Computed values

crystal  symmetry  case  method  remark  result  lab value
Cd5S3Te2  R3m, no. 160  -  DFT-HSE06  -  calculated direct band gap 0.686 eV  -
CsNaZn2Br6  C2/c, no. 15  -  r²SCAN+rVV10  -  shortest Zn–Br distance 2.32 Å; shortest Na–Br distance 2.82 Å; shortest Cs–Br distance 3.69 Å  -
BaSrAuZn  F-43m  -  DFT-r2SCAN  -  avg. Bader vol. (Ba) 28.3 Å³; avg. Bader vol. (Sr) 21.7 Å³; avg. Bader vol. (Au) 39.4 Å³; avg. Bader vol. (Zn) 32.9 Å³  -
orthorhombic YbAlO3  -  temp. 600 K  DFT-r2SCAN  -  κ_ph ∥ a 4.6 W/m-K; lattice thermal conductivity κ_l in the b direction 5.4 W/m-K; κ_L along c 5.1 W/m-K  -
Au2CuGa  P4/mmm  -  DFT-r2SCAN  -  σ_abs/V for a small spherical nanoparticle in water at λ = 400–700 nm 19 μm²/μm³; σ_abs/V for a small spherical nanoparticle in water at λ = 700–1350 nm 3.2 μm²/μm³  -
MgPdTeO6  P-31c, no. 163  temp. 300 K  DFT-r2SCAN  -  intragrain lattice thermal conductivity along a for a grain size of 100 nm 13 W/m-K; lattice thermal conductivity κ_L of an individual 100 nm crystallite along the b axis 13 W/m-K; lattice thermal conductivity along the c axis within a single 100 nm grain 4.1 W/m-K  -
MgPt2Zn3  P6/mmm, no. 191  -  DFT-r2SCAN  -  heat of formation -0.52 eV per atom  -
CaGa2S4  Fddd, no. 70  Ga(i) center  r²SCAN with HSE06 band edges  -  PL FWHM (300 K, hole capture, initial charge -1) 0.41 eV  -
RbCeZn2Br8  R-3, no. 148  -  DFT-HSE06  -  largest magnitude of the magnetisation integrated over one Ce-centred atomic sphere 0.99 μ_B  -
Y4AlSn3  Pmm2, no. 25  -  DFT-r2SCAN  -  unscreened Drude plasma energy 3.17 eV; minimum unscreened ħω_p over polarizations 1.87 eV; lowest bulk plasmon energy 13.61 eV; solar absorptance of an opaque sample 53 %; luminous transmittance of a 10 nm thick film 30 %; spectral width of the indefinite-permittivity range 0.00 eV  -
RaYCuFeO5  P4mm, no. 99  -  r²SCAN+U  -  heat of formation -2.43 eV per atom  -
(001) LaPtAl surface  Pnma, no. 62  terminated by Al over Pt  DFT-r2SCAN  -  directionally averaged tensile surface stress 1.8 N/m  -
SbNTe  P21/c  +3% biaxial strain in the (001) plane  rVV10  -  calculated electronic band gap 0.73 eV  -
HoAuGe  P63mc, no. 186  free holes  r²SCAN + SOC  The undoped crystal's own electrons and holes change the coefficient by 10 μV/K or more up to 10²⁰ per cm³ at 300 K, up to 10²⁰ at 600 K and up to 10²⁰ at 900 K, and the second set's often at heavier doping and lower temperature too. Those values, of which some even have their sign reversed, hang on the overlap, and on giving electrons and holes the same relaxation time. r2SCAN can close a real gap. In the DFT code and without spin-orbit coupling, HSE06 gives these bands no gap  S at carrier concentration 1e+18 cm⁻³ and T = 300 K -34 uV/K; S at carrier concentration 1e+19 cm⁻³ and T = 300 K -33 uV/K; S at carrier concentration 1e+20 cm⁻³ and T = 300 K -13 uV/K; S at carrier concentration 1e+21 cm⁻³ and T = 300 K 17 uV/K  -
TlGe3SbTe5  Cm, no. 8  -  r²SCAN+rVV10  -  modulus of rigidity 17 GPa; Young's modulus of elasticity 44 GPa  -
Mo2FeNi  P4/mmm  -  DFT-r2SCAN  -  σ_abs/V for a small spherical nanoparticle in water at λ = 400–700 nm 9.5 μm²/μm³; σ_abs/V for a small spherical nanoparticle in water at λ = 700–1350 nm 3.4 μm²/μm³  -
(11-20) Sc4PtZn2Ga surface  R-3m, no. 166  terminated by Sc4PtZn2Ga over Sc4PtZn2Ga  DFT-r2SCAN  -  displacement of surface scandium atoms away from the middle of the slab 0.05 Å; displacement of surface platinum atoms away from the middle of the slab -0.36 Å; displacement of surface zinc atoms away from the middle of the slab -0.01 Å; displacement of surface gallium atoms away from the middle of the slab 0.10 Å  -
K2InPuCl8  P2/m, no. 10  -  r²SCAN+rVV10  -  magnetic moment on the plutonium atom 4.68 μ_B  -
La2CuGe3  P-6m2  -  DFT-r2SCAN  -  orbital-resolved DOS at E_F for La 5d (eV⁻¹ per La atom) 0.53; orbital-resolved DOS at E_F for La 4f (eV⁻¹ per La atom) 0.069; orbital-resolved DOS at E_F for Cu 3d (eV⁻¹ per Cu atom) 0.086; orbital-resolved DOS at E_F for Ge 4s (eV⁻¹ per Ge atom) 0.039; orbital-resolved DOS at E_F for Ge 4p (eV⁻¹ per Ge atom) 0.23  -
NaMgBi2  I4/mmm, no. 139  -  Meep, on r²SCAN  -  wire-grid polarisation extinction ratio for 248 nm light 21.9 dB; transmission of the wire grid at 248 nm 48 %  -
Ba5Pb3Cl  C2/m, no. 12  -  DFT-r2SCAN  -  heat of formation -1.12 eV per atom  -
CuSbS3  R-3, no. 148  -  r²SCAN+rVV10  -  stiffness matrix element C11 157 GPa; stiffness matrix element C12 52.3 GPa; stiffness matrix element C13 13.9 GPa; stiffness matrix element C33 37.8 GPa; stiffness matrix element C44 7.2 GPa; stiffness matrix element C14 -0.1 GPa  -
TlAsTeO6  P312, no. 149  -  DFT-r2SCAN  -  number of electrons in occupied 4p states per As atom 1.2; arsenic 4p band centre (filled states only, valence band top at zero) -5.88 eV; number of electrons in occupied 5s states per Te atom 0.8; tellurium 5s band centre (filled states only, valence band top at zero) -10.32 eV; number of electrons in occupied 5p states per Te atom 1.3; tellurium 5p band centre (filled states only, valence band top at zero) -5.87 eV  -
(120) perovskite MnTiO3 surface  -  -  DFT-r2SCAN  -  surface energy per unit area 1.12 J m-2  -
(001) AgAl(SO4)2 surface  C2/m, no. 12  terminated by a half layer of Ag over O, from the bulk band edges  DFT-HSE06  -  surface ionisation energy 6.83 eV  -
Nb5Te4  I4/m  -  DFT-r2SCAN  -  volume 22.2 Å³/atom  volume 21.63 Å³/atom (diffraction)
MnCoRhAs  F-43m  -  DFT-r2SCAN  -  modulus of rigidity 58 GPa; Young's modulus of elasticity 156 GPa  -
Y4CuC2S  P-6m2  -  DFT-r2SCAN  -  unscreened Drude plasma energy 2.08 eV; minimum unscreened ħω_p over polarizations 1.32 eV; lowest bulk plasmon energy 13.49 eV; solar absorptance of an opaque sample 59 %; luminous transmittance of a 10 nm thick film 24 %; spectral width of the indefinite-permittivity range 0.00 eV  -
Mg7Rh3  C2/m, no. 12  -  DFT-r2SCAN  -  orbital-resolved DOS at E_F for Rh 4d (eV⁻¹ per Rh atom) 0.59  -
Cu2CoBr5  Cm, no. 8  -  r²SCAN+U+rVV10  -  J_s 0.10 T; DOS spin polarization at E_F 100 %  -
Ti5VRh6  Immm  -  DFT-r2SCAN  -  stiffness matrix element C44 83.5 GPa; stiffness matrix element C55 127 GPa; stiffness matrix element C66 63.2 GPa  -
C20H10BF2N3S4  P-1, no. 2  V(C) center, 2i site, fractional coordinates 0.26, 0.98, 0.23, in equilibrium with the competing phases the host would decompose into  r²SCAN+rVV10 with HSE06 band edges  -  defect formation enthalpy with the Fermi energy at midgap 0.52 eV  -